Simulation summary

compound; symmetry; system; functional; remark; result; expt.
wurtzite aluminum arsenide; -; Ge_As; r2SCAN with HSE06 band edges; -; "transition level ε(-1/0) measured from the VBM 0.23 eV; transition level ε(-1/0) measured down from the CBM 2.17 eV"; -
MnK₂P₂S₇; #2; -; r2SCAN+rVV10; -; separation of the two highest valence bands in the VBM spin channel 0.21 eV; -
Sn₃Li₄S₈; #166; (011̄2) face; DFT-r2SCAN; -; surface formation energy 0.42 J m-2; -
Ta₂Sr₃O₈; #15; -; DFT-r2SCAN; -; "bulk-to-shear modulus ratio 2.42; longitudinal sound velocity 4.84 km/s; S-wave velocity VS 2.50 km/s; mean sound velocity vm 2.80 km/s; θD 336 K; amorphous limit of the lattice thermal conductivity 0.89 W/(m·K)"; -
Cu2Ti3O8; C2/m; -; DFT-r2SCAN; -; magnetic moment per atom 0.00 μB/atom; -
hexagonal yttrium oxide; #164; -; r2SCAN shifted to the HSE06 gap; -; "lowest photon energy with direct absorption coefficient α_dir ≥ 1 μm⁻¹ 6.06 eV; calculated optical absorption onset relative to Eg 0.32 eV; lowest photon energy with direct absorption coefficient α_dir ≥ 10 μm⁻¹ 6.23 eV; α_dir(589 nm) 0.00 per μm; ideal solar cell efficiency for a 0.5 μm thick absorber with direct absorption only 0.0 %"; -
P42/mnm RuO2(110) on Pnma Na2S5(110); -; -; r2SCAN+rVV10; this method failed a lab check: work of separation; interface separation energy 0.88 J m-2; -
C₈H₁₆N₂O₄; #4; -; r2SCAN + SOC; -; "spin-orbit-induced spin splitting in the valence band 2 meV; magnitude of the conduction-band spin splitting 0.00 meV"; -
C₁₄H₉Cl₂N; #2; -; r2SCAN+rVV10; -; calculated direct band gap 2.75 eV; -
Pt₇Zr; #225; uniaxially strained by -3% along [111]; DFT-r2SCAN; -; "density of electronic states g(E) within roughly 0.2 eV on either side of the Fermi level 0.926 states/eV per atom; ΔE vs. the undeformed cell 11.62 meV per atom; σ (uniaxial, tension positive) -7.993 GPa"; -
TiCe₂LiO₆; #14; -; r2SCAN+U; -; "5d orbital population per Ce atom (occupied states) 1.3; VBM-referenced center of mass of the occupied Ce 5d partial DOS -4.51 eV; 4f orbital population per Ce atom (occupied states) 0.9; VBM-referenced center of mass of the occupied Ce 4f partial DOS -1.45 eV; 3d orbital population per Ti atom (occupied states) 1.9; VBM-referenced center of mass of the occupied Ti 3d partial DOS -4.70 eV"; -
CuRb₃Cs₂Sb₂; #166; -; r2SCAN + SOC; -; "spin-orbit-induced spin splitting in the valence band 0.00 meV; valence-band spin-splitting constant 0.00 eV Å; magnitude of the conduction-band spin splitting 0.00 meV; CB spin-splitting coefficient α 0.00 eV Å"; -
CuSe (copper(II) selenide); #186; non-spin-polarized; r2SCAN+rVV10; -; cell volume per atom 19.8 Å3/atom; CuSe (P63/mmc): volume = 19.31 Å³/atom (diffraction)
bixbyite In2O3; Ia-3; Si on O's site, in the growth that favours it most; r2SCAN with HSE06 band edges; further charges may be stable; defect formation energy at the valence band maximum (q = +4) -5.23 eV; -
Na₂K₃I₃Br₂; #139; -; r2SCAN+rVV10; -; "electron DOS effective mass 0.40 m0; effective density of states in the conduction band at room temperature 6.3e+18 cm^-3; gap to the next-higher conduction band 0.85 eV; hole effective mass 3.2 m0; density of states effective mass of holes 5.6 m0; Nv at room temperature 3.4e+20 cm^-3"; -
Ni3Sn-type Ni₃Zr; -; -; DFT-r2SCAN; -; electronic DOS at the Fermi energy 0.33 per eV per atom; -
Sr₃Ga₃Ge₂TaO₁₄; #150; -; DFT-r2SCAN; -; "self-trapped hole (STH) binding energy 1.01 eV; self-trapped hole level depth 2.44 eV"; -
Zn₂SSe; #115; -; DFT (LDA); -; calculated minimum direct band gap 1.363 eV; -
Te₄O₉; #148; hole carriers; HSE06 + SOC; -; "maximum S²σ/τ at room temperature 16 ×10¹⁰ W/(m K² s); maximum S²σ/τ at 600 K 25 ×10¹⁰ W/(m K² s); maximum S²σ/τ at 900 K 28 ×10¹⁰ W/(m K² s)"; -
Mn₅Cr₄; #139; -; DFT-r2SCAN; -; "average Cr Bader charge 0.05 e; average Mn Bader charge -0.04 e"; -
RbFe(SeO4)2; P321; -; r2SCAN+U; -; "E_hull 48 meV per atom; crystallographic density Dx 3.68 g/cm^3"; -
chalcopyrite MgGeSb₂; -; -; r2SCAN+rVV10 and r2SCAN; -; "k²_max (thickness-shear mode) 0.1 %; max. e31,f (clamped film) 0.05 C m⁻²; highest piezoelectric harvester figure of merit 0 GPa"; -
ZnAgTi₂; #123; -; DFT-r2SCAN; -; "shear modulus G 60.1 GPa; Young's modulus (Y) 154 GPa; Poisson's ratio σ 0.28; crystallographic density Dx 6.88 g/cm^3; hydrostatic bulk modulus 116 GPa; universal anisotropy index A^U 0.87"; -
Hf3Cu2Zn7; R-3m; -; DFT-r2SCAN; -; "5d orbital population per Hf atom (occupied states) 3.6; EF-referenced center of mass of the occupied Hf 5d partial DOS -1.90 eV; 3d orbital population per Cu atom (occupied states) 9.8; EF-referenced center of mass of the occupied Cu 3d partial DOS -3.37 eV; 3d orbital population per Zn atom (occupied states) 9.9; EF-referenced center of mass of the occupied Zn 3d partial DOS -7.53 eV"; -
Ti₃SiB; #63; using the Ti₃SiC cell parameters; DFT-r2SCAN; -; θD from the mean sound velocity 668.7 K; -
NbO (niobium monoxide); #221; inner-shell 1s electrons of O atoms, reference: IrO2, in space group 136; DFT-r2SCAN; -; "binding energy below the Fermi energy 531.62 eV; core-level binding energy shift 1.62 eV; initial-state core-level shift 1.06 eV; screening correction to the initial-state core-level shift 0.55 eV"; -
WTiN₂; #187; -; DFT-r2SCAN; -; "crystallographic density Dx 10.89 g/cm^3; cohesive energy of the solid 6.71 eV per atom; density of states at the Fermi level 0.15 per eV per atom"; -
GaMoTi; #139; -; DFT-r2SCAN; -; bulk modulus 163 GPa; -
V₆O₁₃ (hexavanadium tridecaoxide); #12; (100) face, outermost layer a half layer of O, subsurface O and V; DFT-r2SCAN; -; workfunction 5.57 eV; -
hexagonal HfB₂(0001)/hexagonal GaN(0001)A, coincidence cell 3; -; -; r2SCAN+rVV10; this method failed a lab check: work of separation; interface separation energy 5.07 J m-2; -
Zr₂ICl₅; #38; -; r2SCAN+rVV10; -; "calculated direct band gap 0.45 eV; calculated Eg^SOC 0.34 eV"; -
cubic NaCl(110)/monoclinic Bi₂Se₃O₁₀(110), coincidence cell 2; -; -; r2SCAN+rVV10; -; "interface separation energy 0.370 J m-2; shortest distance across the interface 2.18 Å; interface dipole Δ 0.260 eV"; -